First-principles data

Li3USn2Se6 [C2/m] by r²SCAN -> net spin moment 0.00 Bohr magnetons per atom
nickelphosphide (Ni₃P) by r²SCAN -> net spin moment 0.00 Bohr magnetons per atom
CrCo2 [Pnma], on the lattice of CrRh2 by TM (remark: doubtful) -> net spin moment 0.02 Bohr magnetons per atom
monoclinic NiP₂O₇ [P2₁] by r2SCAN+U -> net spin moment 0.00 Bohr magnetons per atom
tetragonal CaPt₅Si₂ [I4/mmm] by r²SCAN -> net spin moment 0.00 Bohr magnetons per atom
monoclinic Li₂PbNpS₄ [P2/m] by r²SCAN -> net spin moment 0.00 Bohr magnetons per atom
Cr2Ru2O11 [R32] by r2SCAN+U+rVV10 -> net spin moment 0.00 Bohr magnetons per atom
FeNi4Zn5 [P4/mmm] by r²SCAN -> net spin moment 0.00 Bohr magnetons per atom
orthorhombic LuFeO3 [Pnma] by r²SCAN (remark: in its own antiferromagnetic order) -> net spin moment 0.00 Bohr magnetons per atom [measured: saturation moment per atom 0.0108 μB (orthoferrite, in a saturating field, weak ferromagnetic moment of canted antiferromagnet)]
Mn24Ru5 [C2] by r²SCAN -> net spin moment 0.00 Bohr magnetons per atom
monoclinic NiPt₂ [P2₁/c] by r²SCAN -> net spin moment 0.54 Bohr magnetons per atom
monoclinic Gd[B(OH)₄](SO₄)·2H₂O [P2₁/m] by r2SCAN+rVV10 -> net spin moment 0.33 Bohr magnetons per atom
Ba2PI [R-3m] by r2SCAN+rVV10 -> net spin moment 0.00 Bohr magnetons per atom
monoclinic Zr₃S [Cm] by r²SCAN -> net spin moment 0.00 Bohr magnetons per atom
monoclinic Co₈Rh₂Pt [C2/m] by r²SCAN -> net spin moment 1.62 Bohr magnetons per atom
orthorhombic CoRh₅Pt₆ [Immm] by r²SCAN -> net spin moment 0.61 Bohr magnetons per atom
tetragonal Hf₅MnCo₄ [P4/mmm] by GGA-PBEsol -> net spin moment 0.19 Bohr magnetons per atom
monoclinic Sr₃CaSi₄O₁₂ [C2] by r²SCAN -> net spin moment 0.00 Bohr magnetons per atom
cubic VMnFeGa [F4̄3m], +1.2% [111] uniaxial strain by MS-B86bl (remark: doubtful) -> net spin moment 0.25 Bohr magnetons per atom [measured: unstrained VMnFeGa (alloy, disordered L2_1-type Heusler, Fe/Mn mixed 50:50, Fm-3m): saturation moment per atom 0.23 μB (5 K, isothermal magnetization)]
tetragonal Mg₆FeS₆O₂ [I4/mmm] by HSE -> net spin moment 0.13 Bohr magnetons per atom
tetragonal Ni₇Ga [I4/mmm], at the lattice parameters of Fe₇Ga by r²SCAN -> net spin moment 0.40 Bohr magnetons per atom
tetragonal La₆SnGe [P4/mmm] by r²SCAN -> net spin moment 0.06 Bohr magnetons per atom
GdAl2 [Fd-3m] by AM05 -> net spin moment 2.45 Bohr magnetons per atom [measured: saturation moment per atom 2.32 μB (C15)]
trigonal Mg₅InBi₄ [P3̄m1] by r2SCAN+rVV10 -> net spin moment 0.00 Bohr magnetons per atom